Computed values

At the PBEsol level, α-titanium (P6<sub>3</sub>/mmc) (-2.4% (0001) biaxial strain, out-of-plane dimension fixed) shows a mean nearest-neighbor separation of 2.816 Å, a shortest center-to-vertex distance in the Ti coordination polyhedron of 2.816 Å and a distance from Ti to its farthest first-shell neighbor of 2.832 Å.
At the HSE06 level, cubic sodium tetraselenoantimonate shows a theoretical E<sub>g</sub> (direct) of 1.93 eV.
According to r2SCAN+rVV10, BeNaP (P-6m2) has a mass density of 2.03 g/cm^3, a formation energy with respect to competing phases of 24 meV per atom and a cohesive energy (E<sub>coh</sub>) of 3.41 eV atom⁻¹.
At the PBEsol level, antiperovskite Ca<sub>3</sub>NBi (Pm-3m) shows a bulk modulus of 59 GPa.
At the PBE level, delafossite CuAlO2 (R-3m) shows a theoretical energy band gap of 1.80 eV.
At the r²SCAN level, Ga<sub>7</sub>Ni<sub>3</sub> (Im-3m) shows a magnetization M of 0.00 μB per atom.
According to PET-OMat-S (machine-learned potential), TaNbN (P3m1) has a volume of 13.7 Å^3/atom.
At the r2SCAN+rVV10 level, CsGeTaS<sub>5</sub> (P1) shows a volume of 25.9 Å^3/atom.
According to PBEsol, SrZn2As2 (P-3m1) has a mass density of 5.588 g/cm^3, a mean nearest-neighbor separation of 2.641 Å, an a-axis lattice constant of 4.191 Å, a lattice parameter c of 7.195 Å and an average nearest-neighbor distance at the 4-coordinate As site of 2.539 Å. When SrZn2As2 (P-3m1) is measured, a = 4.223, c = 7.268 Å (powder X-ray diffraction).
At the LDA level, Al<sub>2</sub>NP (P3m1) shows a lowest optical-branch frequency at the BZ center (negative for an imaginary mode) of 149.7 cm-1.
At the r²SCAN level, TcReAlO<sub>6</sub> (P4<sub>2</sub>nm) shows a maximum magnetic moment on an individual atom of 1.08 μ_B and a saturation magnetization of 0.00 T.
At the PBEsol level, AlIn<sub>2</sub>As<sub>2</sub>Sb (I-4m2) shows a lowest optical-branch frequency at the BZ center (negative for an imaginary mode) of 38.30 cm-1.